Simulation summary

As measured, VB2 (P6/mmm) has a formation enthalpy of -203.7 kJ/mol, or -0.7037 eV/atom (298 K, phase equilibria). r²SCAN gives AlB2-type VB2 (space group P6/mmm) a heat of formation of -0.77 eV atom⁻¹.
r2SCAN+rVV10 predicts that I-4 Zr3Te(110) on F-43m AlAs(110) has a shortest interfacial contact distance of 2.70 Å and an interfacial dipole shift of -0.63 eV.
rev-vdW-DF2 predicts that Ni₄Cu₂InGa (space group No. 139) has a heat of formation of -0.15 eV atom⁻¹.
r2SCAN+rVV10 predicts that Rb₂PbI₂F₂ (space group No. 139) has a calculated energy gap of 3.34 eV.
r²SCAN predicts that Fe₂Ge (space group No. 62) has a heat of formation of 0.02 eV atom⁻¹.
HSE06 gives V on Si's site in amorphous Na2Si2O5 (mean over sites) (remark: this method missed its lab check; a learned potential made the glass; HSE06 spreads holes too much in silica) an ε_vert(+1→0) − E_VBM of 3.15 eV, an E_C − E_t, vertical transition +1 → 0 of 2.06 eV, an ε_vert(0→+1) − E_VBM of -0.03 eV, an E_C − E_t, vertical transition 0 → +1 of 5.25 eV, an ε_vert(-1→0) − E_VBM of 2.01 eV and an E_C − E_t, vertical transition -1 → 0 of 3.21 eV.
r²SCAN gives the (001) face of ScIn₃S₆ (space group No. 141) a surface IP of 6.19 eV.
r²SCAN gives Al₄BAs₄Sb (space group No. 160) a ρ of 4.013 g/cc, an average nearest-neighbour interatomic distance of 2.403 Å, a lattice parameter a of 3.972 Å, a length of lattice vector c of 49.07 Å and an average of the 4 shortest interatomic distances from the Al site of 2.466 Å.
r²SCAN predicts that ordered Mg₀.₅Cd₀.₅Se (space group No. 8) has a powder d_eff of 6.41 pm/V, a maximum SHG coefficient d for parallel pump and harmonic polarizations of 12.2 pm/V and a Miller's delta of 0.090 pm/V.
r²SCAN predicts that Nb₂InC (space group No. 160) has an ε″ (interband, 0.5 eV) of 16, an ε″ (interband, 0.75 eV) of 19, an ε″ (interband, 1 eV) of 25, an ε″ (interband, 1.25 eV) of 21, an ε″ (interband, 1.5 eV) of 23 and an ε″ (interband, 2 eV) of 18.
WC gives HfV (space group No. 221) (↑↑↓↓ spin order) a mean density of states in a window of roughly ±0.4 eV centred on E_F of 1.340 states/eV per atom, a largest on-site spin moment of 1.540 Bohr magnetons and a relative energy (FM start = 0) of -82.04 meV per V atom.
LDA gives Ta4CoGe (space group I422) an average volume per atom of 15.5 Å3/atom.
r²SCAN gives CoRu₂Ga₃ (space group No. 123) a CIELAB lightness of 71, a CIELAB a* (+ red, − green) of 6, a CIELAB b* (+ yellow, − blue) of 0.00 and a C*_ab of 6.
r2SCAN+rVV10 predicts that CH₄Co₂O₇P₂ (space group No. 15) has a density-of-states mass of conduction electrons of 15 m_0, an effective DOS N_c (T = 300 K) of 1.5e+21 cm⁻³, an energy distance to the next-lowest conduction band with the same spin orientation of 0.00 eV, a hole density-of-states effective mass of 21 m_0, a N_v at 300 K of 2.5e+21 cm⁻³ and a spacing between the uppermost valence band and the next one of like spin of 0.00 eV.
HSE06 gives a Cd substitutional on Hg (Cd_Hg) (site 5 of 5) in ordered HgSe₀.₂Te₀.₈ (space group No. 8) (site fraction 1/15) a calculated HOMO-LUMO energy gap ΔE_HL of 0.083 eV.
r²SCAN predicts that Ba₂Cu₂ThTe₅ (space group No. 12) (remark: another defect is cheaper) has an energy cost of the most favourable interchange of two atoms of different species of 1.33 eV.
r2SCAN+rVV10 gives ZnCl₂(010)/InGaO₃(10-10) a work of separation of 0.708 J/m^2, a shortest interfacial contact distance of 1.92 Å and an interfacial dipole shift of 0.499 eV.
r2SCAN shifted to the HSE06 gap predicts that Ba₂CaMoO₆ (space group No. 12) has a zero-frequency electronic refractive index of 2.14, an electronic part of the relative permittivity (ε_el) of 4.59, a 589 nm refractive index of 2.22, a birefringence in the long-wavelength limit of 0.007, a Δn at 589 nm of 0.007 and an Abbe coefficient of 18.
r²SCAN predicts that Sc₁₄MgZr (space group No. 38) has a number of electrons outside the atoms per formula unit of 0.40.
r²SCAN predicts that ordered Mg₀.₇₅Zn₀.₂₅S (space group No. 215) (remark: signs depend on the cell's orientation) has a r41^el of -0.55 pm/V.
r²SCAN gives SrCaPdGa (space group Amm2) a K_0 of 34 GPa.
r²SCAN predicts that ν-DyBO₃ has a conduction-band effective mass of 2.50 m_0.
PBEsol+DMFT gives ZrWCoSi₂ (space group No. 119) (+3% biaxial strain parallel to (110)) a largest screened d-shell local moment in the paramagnetic phase of 0.708 Bohr magnetons, a highest instantaneous on-site magnetic moment of the d electrons of 1.554 Bohr magnetons and a m*/m_band of 1.583.
r2SCAN+rVV10 predicts that the 121Sb Mössbauer spectrum of K₂MgCdSb₂ (space group No. 115) has a Sb isomer shift relative to InSb of 0.85 mm/s, an e²qQ for Sb of 4.49 mm/s, a V_zz(Sb) of -10.3 ×10²¹ V/m² and an EFG asymmetry parameter η at the Sb site of 0.64.
r²SCAN gives Zr₃Mn₂Pd (space group No. 123) a mean Bader atomic volume of zirconium of 16.8 Å³, a mean Bader atomic volume of manganese of 20.1 Å³ and a mean Bader atomic volume of palladium of 22.2 Å³.
r²SCAN predicts that α-RbN₃ has a B/G of 2.03, a longitudinal sound velocity of 3.51 km/s, a transverse sound velocity of 1.92 km/s, an average speed of sound of 2.14 km/s, a Θ_D of 240 K and a κ_min of 0.58 W/mK.
r2SCAN+rVV10 with HSE06 band edges predicts that antisite N on the Bi sublattice (N_Bi) in cubic antiperovskite Sr₃BiN (at the chemical potential limit most favorable to the defect) has a defect formation energy at the valence band maximum (q = 0) of 2.31 eV, a defect formation energy at the valence band maximum (q = -1) of 3.34 eV and a defect formation energy at the valence band maximum (q = -2) of 5.07 eV.
r²SCAN predicts that the (110) surface of Y2MgCu2 (space group P4/mbm) (ending in half a plane of Mg over Y) has an outward relaxation of surface Mg atoms relative to the slab center of -0.27 Å.
r2SCAN+rVV10 predicts that Sr2InGaSe5 (space group Cmc21) has an energy offset between the first and second valence bands of 0.00 eV.
MS1 predicts that PtNi₂Ga (space group No. 119) (external pressure of 5 GPa) has a calculated energy gap of 0.00 eV.
GAM predicts that Co3Ge (space group Fm-3m) has a magnetic moment of 1.15 μB per atom.
r²SCAN predicts that the (301) face of Ho₂MgGe₂ (space group No. 127) has an E_vac − E_F of 3.66 eV.